{"compound": "ReB3", "space_group": "P-6m2", "method": "PBEsol with the coupling to phonons", "electronic specific heat coefficient γ [mJ/(mol K²)]": 1.89}
{"compound": "monoclinic Cu2UO2(PO4)2", "space_group": "C2/m", "method": "a test of r2SCAN's magnetic order (no splitting calculated)", "average altermagnetic spin splitting (HSE06) [eV]": 0.000}
{"compound": "monoclinic VTcBr2Cl4", "space_group": "C2", "method": "r2SCAN+U+rVV10", "formation energy from the elements [eV per atom]": -1.11}
{"compound": "alpha-rhombohedral elemental boron", "system": "-1% biaxial strain in the (0001) plane", "method": "optB86b-vdW", "volume [Å^3/atom]": 7.1, "observed": "unstrained B (R-3m): volume 7.32 Å³/atom (diffraction)"}
{"compound": "monoclinic B4O5S", "space_group": "C2", "method": "PBE", "crystallographic density Dx [g cm⁻³]": 0.96, "energy relative to competing phases [meV atom⁻¹]": 10, "E_coh per atom [eV per atom]": 6.40}
{"compound": "rhombohedral BaH(BH4)", "space_group": "R3m", "method": "r2SCAN", "volume [Å^3/atom]": 12.2}
{"compound": "Y2Mo3Sn4", "space_group": "Immm", "method": "PBEsol", "current spin polarization P (majority minus minority) [%]": 0.0}
{"compound": "475 °C-annealed GaAs with a GaP content of 50% and beryllium doping of 10^17.25 cm⁻³ (growth conditions: 600 °C, anion share 0.4, 10^−1 bar hydrogen)", "method": "VASP (PBEsol with hybrid band edges)", "remark": "in holes, at the solubility limit", "base-10 logarithm of the doping limit per cm³": 18.94}
{"compound": "rhombohedral BiSbSTe2", "space_group": "R3m", "system": "two-dimensional (2D) nanosheet, 2 layers", "method": "PET-MAD-S 1.6+D3(BJ) (machine-learned potential)", "cleavage energy [J m-2]": 0.39}
{"compound": "orthorhombic RbAsO2 (rubidium metaarsenite)", "space_group": "Pbcm", "method": "r2SCAN", "net magnetic moment μ [μB per atom]": 0.00}
{"compound": "Mn2SbPSe6", "space_group": "R3", "method": "LDA", "net magnetic moment μ [μB per atom]": 0.79}
{"compound": "orthorhombic K2PdI2Br4", "space_group": "Imm2", "method": "r2SCAN+rVV10", "crystallographic density Dx [g cm⁻³]": 4.35, "energy relative to competing phases [meV atom⁻¹]": 35, "E_coh per atom [eV per atom]": 2.69}
{"compound": "tetragonal CaZnTi2O6", "space_group": "P4_2mc", "method": "r2SCAN", "crystallographic density Dx [g cm⁻³]": 4.70, "energy relative to competing phases [meV atom⁻¹]": 15, "E_coh per atom [eV per atom]": 6.04}
{"compound": "hexagonal Lu2Ru3Zn", "space_group": "P6_3/mmc", "system": "no spin", "method": "r2SCAN", "calculated energy band gap [eV]": 0.00}
{"compound": "trigonal Pt2Al3", "space_group": "P-3m1", "system": "on the lattice of Pt2Cu3", "method": "LDA", "density of states within about 0.2 eV of the Fermi energy [states/eV per atom]": 0.161}
{"compound": "hexagonal close-packed rhenium", "system": "-1.2% biaxial strain in the (0001) plane", "method": "PBEsol", "volume [Å^3/atom]": 14.3, "observed": "unstrained Re (P63/mmc): volume 14.71 Å³/atom (diffraction)"}
{"compound": "tetragonal K2BeGeS4", "space_group": "I-42m", "method": "GW (G₀W₀@r2SCAN)", "calculated energy band gap [eV]": 4.59}
{"compound": "monoclinic Y2Se3Br", "space_group": "C2/m", "method": "r2SCAN", "electron band mass [mₑ]": 0.58}
{"compound": "InPaO4", "space_group": "I41/amd", "method": "r2SCAN", "crystallographic density Dx [g cm⁻³]": 9.14, "E_coh per atom [eV per atom]": 6.32}
{"compound": "orthorhombic KCu2NbSe4", "space_group": "Ama2", "method": "r2SCAN+rVV10", "crystallographic density Dx [g cm⁻³]": 4.72, "energy relative to competing phases [meV atom⁻¹]": -3, "E_coh per atom [eV per atom]": 4.18}
{"compound": "tetragonal Cs2SrBr2Cl2", "space_group": "I4/mmm", "method": "an optimally tuned hybrid with spin-orbit coupling", "calculated energy band gap [eV]": 7.87}
{"compound": "tetragonal BrF5 (bromine(V) fluoride)", "space_group": "I4", "method": "r2SCAN+rVV10, harmonic", "lowest Γ-point optical phonon frequency (r2SCAN, negative if imaginary) [1/cm]": 87, "r2SCAN maximum zone-center phonon frequency without the nonanalytic correction [1/cm]": 644, "r2SCAN minimum phonon frequency ω_min over cell-doubling modes (< 0 if imaginary) [1/cm]": 19, "most negative vibrational frequency with the r2SCAN meta-GGA (0 if all frequencies are real) [1/cm]": 0, "highest r2SCAN phonon frequency [1/cm]": 690, "average phonon frequency (r2SCAN) [1/cm]": 306}
{"compound": "rhombohedral LiNO3 (lithium nitrate)", "space_group": "R-3c", "system": "+2.4% biaxial strain in the (0001) plane", "method": "PBEsol", "volume [Å^3/atom]": 9.8}
{"compound": "cubic CoNi3Al4", "space_group": "Im-3m", "method": "PBEsol", "crystallographic density Dx [g cm⁻³]": 6.119, "mean distance to the closest neighbouring atom [Å]": 2.472, "lattice parameter a [Å]": 5.709, "mean Ni–neighbor distance (8 nearest neighbors) [Å]": 2.472, "mean Co–neighbor distance (8 nearest neighbors) [Å]": 2.472}
{"compound": "Li2CoSiO4", "space_group": "I-4", "system": "double counting: following, kelvin: 600", "method": "PBEsol+DMFT at 600 K, paramagnetic", "maximum persistent local magnetic moment along one axis in the paramagnetic state (DMFT) [μB]": 2.9, "largest instantaneous local magnetic moment along one axis from DMFT [μB]": 2.89}
{"compound": "tetragonal TaTiC2", "space_group": "P4/mmm", "system": "1 + 1 superlattice", "method": "PBEsol", "remark": "doubtful", "density of states within about 0.4 eV of the Fermi energy [states/eV per atom]": 0.289}
{"compound": "orthorhombic ScNbSi4", "space_group": "F222", "system": "(110) slab, 4.2 Å film", "method": "PBEsol", "work function [eV]": 3.70}
{"compound": "cubic AgF4", "space_group": "Im-3m", "method": "PBE", "volume [Å^3/atom]": 18.5}
{"compound": "monoclinic indium digermanate", "method": "r2SCAN+rVV10", "calculated min. direct gap [eV]": 2.77, "observed": "band gap 4.43 eV"}
{"compound": "Ta8Ni8GeSi7", "space_group": "Pm", "method": "r2SCAN", "elastic shear modulus [GPa]": 106, "Young's modulus [GPa]": 277}
{"compound": "Cr3CN2", "space_group": "R-3m", "method": "PBE", "elastic shear modulus [GPa]": 231, "Young's modulus [GPa]": 567}
{"compound": "NiMnSe2", "space_group": "Pmma", "method": "r2SCAN", "net magnetic moment μ [μB per atom]": 0.00}